Simulation summary

Li3 Sb1 in No. 225 by GGA-PBEsol => lowest optical phonon at the zone centre (negative if imaginary) 179.7 cm⁻¹, mean linear thermal expansion coefficient at 300 K 31.67 10⁻⁶/K, mean Grüneisen parameter at 300 K 1.523, heat capacity at constant pressure at 300 K 91.44 J/(mol K), entropy at 298.15 K 107.76 J/(mol K)
O1 Zn1 in No. 216 by GGA-PBEsol => mean linear thermal expansion coefficient at 300 K 3.352 10⁻⁶/K, mean Grüneisen parameter at 300 K 0.519, heat capacity at constant pressure at 300 K 40.24 J/(mol K), entropy at 298.15 K 45.22 J/(mol K); vs measured: O1 Zn1 (P63mc): standard entropy 43.64 J/(mol K) (single crystal, 298.15 K, calorimetry); O1 Zn1 (hexagonal, P63mc): linear thermal expansion coefficient 5.9 10⁻⁶/K (298 to 773 K); O1 Zn1 (wurtzite, P63mc): Grüneisen parameter 0.801 (298 K, thermodynamic, from expansion, bulk modulus and heat capacity); O1 Zn1 (zincite, P63mc): heat capacity 40.25 J/(mol K) (298 K)
L11 AgSbTe₂ by GGA-PBEsol => lowest optical phonon at the zone centre (negative if imaginary) 74.83 cm⁻¹, mean linear thermal expansion coefficient at 300 K 19.30 10⁻⁶/K, mean Grüneisen parameter at 300 K 2.314, heat capacity at constant pressure at 300 K 103.04 J/(mol K), entropy at 298.15 K 197.16 J/(mol K); vs measured: AgSbTe2 (Fm-3m): standard entropy 204.6 J/(mol K) (298 K, EMF); AgSbTe2 (alloy, Fm-3m): Grüneisen parameter 2.05 (300 K, thermodynamic); AgSbTe2 (disordered rock salt, Fm-3m): heat capacity 105 J/(mol K) (ceramic, 295 K, differential scanning calorimetry)
Ba2 Cl6 Sn1 in No. 157 by PET-MAD, harmonic (on a structure that the potential relaxed and DFT didn't) => ratio of the lowest phonon gap's upper edge to its lower (1 if there is no gap) by a learned potential 1.06, zero-point energy by a learned potential 22.3 meV per atom, vibrational entropy at 298 K by a learned potential 378.0 J/(mol K), harmonic heat capacity at 298 K by a learned potential 216.9 J/(mol K)